| crystal | space group | system | theory | remark | result | observed |
|---|---|---|---|---|---|---|
| alpha-ThSi2-type lanthanum disilicide | I4_1/amd | - | r²SCAN-L | - | theoretical bandgap energy 0.00 eV | band gap = 0 eV (a metal, no gap) |
| monoclinic Cd2SbP2I | C2/c | - | r²SCAN+rVV10 | - | formation energy relative to the convex hull 14 meV/atom; atomization energy per atom 2.61 eV atom⁻¹; crystallographic density D_x 5.48 g/cm³; formation energy per atom including spin-orbit coupling -0.271 eV atom⁻¹ | - |
| orthorhombic GaNa3H6 | Cmc2_1 | - | DFT (r2SCAN) | - | avg. Bader vol. (Na) 10.9 Å3; avg. Bader vol. (Ga) 17.5 Å3; avg. Bader vol. (H) 16.4 Å3 | - |
| cubic SnRh3H | Pm-3m | - | DFT (r2SCAN) | - | volume-normalised absorption cross-section of a small spherical particle in water over 400–700 nm 11 μm²/μm³; volume-normalised absorption cross-section of a small spherical particle in water over 700–1350 nm 3.4 μm²/μm³ | - |
| tetragonal InRh4Ca2Ge3 | P-4m2 | - | DFT (r2SCAN) | - | imaginary part of the dielectric constant due to interband transitions at 0.5 eV 85; imaginary part of the dielectric constant due to interband transitions at 0.75 eV 51; imaginary part of the dielectric constant due to interband transitions at 1 eV 35; imaginary part of the dielectric constant due to interband transitions at 1.25 eV 30; imaginary part of the dielectric constant due to interband transitions at 1.5 eV 22; imaginary part of the dielectric constant due to interband transitions at 2 eV 16 | - |
| tetragonal NiCoScB2 | I-4m2 | - | DFT (r2SCAN) | - | atomic volume 10.0 Å^3/atom | - |
| C15 V2Ta | - | - | optB88-vdW | - | formation energy from the elements -0.10 eV atom⁻¹ | - |
| β-gallium(III) oxide | - | C at the O position (CO) | hybrid DFT (HSE06) | C_O(+5) may not be converged | ε(5+/4+) − E_v 0.52 eV; E_c − ε(5+/4+) 3.66 eV | - |
| luzonite-type Ga3InAs4 | - | As-on-In antisite defect (AsIn) | r²SCAN+rVV10 with HSE06 band edges | - | ε(2+/+) − E_v 0.46 eV; E_c − ε(2+/+) 0.53 eV; ε(+/0) − E_v 0.86 eV; E_c − ε(+/0) 0.14 eV | - |
| monoclinic Be2Ge2As3P | C2 | vacancy on the Be sublattice (VBe) | r²SCAN with HSE06 band edges | - | ε(2+/+) − E_v 0.23 eV; E_c − ε(2+/+) 1.10 eV; ε(-/2-) − E_v 0.46 eV; E_c − ε(-/2-) 0.86 eV | - |
| K3Ag2F7 | Ccce | (110) surface, ending in F over F, K and F | DFT (r2SCAN) | - | outward shift δz of outer F atoms with respect to mid-slab -0.39 Å | - |
| orthorhombic RhNb14Ta | Cmmm | - | DFT (r2SCAN) | - | avg. Bader vol. (Ta) 18.4 Å3; avg. Bader vol. (Nb) 17.4 Å3; avg. Bader vol. (Rh) 20.9 Å3 | - |
| monoclinic Ir4Mg7La3 | C2/m | - | DFT (r2SCAN) | - | avg. Bader vol. (La) 23.2 Å3; avg. Bader vol. (Mg) 8.2 Å3; avg. Bader vol. (Ir) 43.7 Å3 | - |
| rhombohedral AuLaTeS | R-3m | free holes | r²SCAN + SOC | The undoped crystal's own electrons and holes change the coefficient by 10 μV/K or more up to 10¹⁹ per cm³ at 300 K, up to 10²⁰ at 600 K and up to 10²⁰ at 900 K, and the second set's often at heavier doping and lower temperature too. Those values, of which some even have their sign reversed, hang on the gap, and on giving electrons and holes the same relaxation time. r2SCAN can close a real gap | 300 K Seebeck coefficient when doped to 1e+18 carriers per cubic centimeter -23 μV/K; 300 K Seebeck coefficient when doped to 1e+19 carriers per cubic centimeter 55 μV/K; 300 K Seebeck coefficient when doped to 1e+20 carriers per cubic centimeter 59 μV/K; 300 K Seebeck coefficient when doped to 1e+21 carriers per cubic centimeter 23 μV/K | - |
| rhombohedral SrMnC2O6 | R-3 | - | r²SCAN+U | without LO-TO splitting | highest optical phonon frequency at Γ 1430 cm^-1 | - |
| tetragonal ZrGaSbO6 | P4_2nm | - | DFT (r2SCAN) | - | frequency of the highest phonon mode 804 cm^-1; average phonon wavenumber 382 cm^-1; Debye temperature from the mean phonon frequency 733 K; largest phonon band gap 0 cm^-1; zero-point energy 71.1 meV/atom; specific isochoric heat capacity c_v at T = 298 K 0.440 J g⁻¹ K⁻¹ | - |
| triclinic SnAu2K2S4 | P-1 | Sb at the Sn position (SbSn), in the growth that favours it most | r²SCAN+rVV10 with HSE06 band edges | - | energy of formation for net charge +1 with the electron chemical potential at the VBM -0.60 eV; energy of formation for net charge 0 with the electron chemical potential at the VBM 0.81 eV; energy of formation for net charge -1 with the electron chemical potential at the VBM 2.55 eV | - |
| Ge substituting for Al, Ga or In at the In0.5Al0.5As/In0.5Ga0.5As(001) interface | - | 1.44×10¹⁴ per cm² | DFT (r2SCAN) | - | energy at the Ga site in bulk In0.5Ga0.5As relative to the main interface site 0.02 eV; energy at the In site in bulk In0.5Ga0.5As relative to the main interface site -0.01 eV; energy with respect to the principal interfacial site when replacing In in the eighth atomic plane of In0.5Ga0.5As -0.01 eV; relative energy for Ga-site substitution in the fourth In0.5Ga0.5As atomic layer (main interface site = 0) 0.05 eV; relative energy for In-site substitution in the fourth In0.5Ga0.5As atomic layer (main interface site = 0) 0.00 eV; ΔE (substituting for Ga in In0.5Ga0.5As atomic layer 2, relative to the main interface site) 0.06 eV | - |
| Cs3InSb2 | C2/m | (001) surface | DFT (r2SCAN) | - | γ_surf 0.14 J/m2 | - |
| CsNdHgSe3 | Cmcm | at 300 K | r²SCAN+rVV10 | - | cubic anharmonic force as a percentage of the harmonic force at classical thermal displacements 23; % of heat-carrying phonon scattering from 4ph processes 15; wave-like tunneling share of κ_L in percent 10 | - |
| tetragonal GaCu2La2 | P4/mbm | - | WC | doubtful: it includes the strain energy of another functional's geometry | formation energy from the elements -0.27 eV atom⁻¹ | - |
| SrZr4(AsO4)6 | R-3 | - | DFT (r2SCAN) | - | Zr 4d orbital occupancy per atom 1.7; normalized first moment of the occupied Zr 4d projected density of states about the VBM -3.07 eV; As 4s orbital occupancy per atom 0.5; normalized first moment of the occupied As 4s projected density of states about the VBM -8.02 eV; As 4p orbital occupancy per atom 1.1; normalized first moment of the occupied As 4p projected density of states about the VBM -4.38 eV | - |
| tetragonal Ta3Ti | P4/mmm | - | DFT-PBEsol | - | electronic density of states near the Fermi level (within about 0.2 eV) 1.614 states/eV per atom; average band velocity magnitude at E_F 4.145 10⁵ m/s; directionally averaged bare plasma frequency 7.567 eV; Drude ħω_p (ab-plane component) 7.436 eV; unscreened plasma frequency along c 7.823 eV; ρ × λ (directional average) 4.452 10⁻¹⁶ Ω m² | - |
| Ca3AgO4 | Pm-3m | - | r²SCAN+DMFT at 600 K, paramagnetic | - | m*/m_DFT from DMFT 1.03; electronic specific heat coefficient γ per formula unit from dynamical mean-field theory 3.1 mJ/(mol K²); maximum instantaneous local moment along a single axis (DMFT) 0.52 μB; largest long-lived local moment of the paramagnet along a single axis from dynamical mean-field theory 0.03 μB; DMFT band gap in the paramagnetic phase 0.0 eV | - |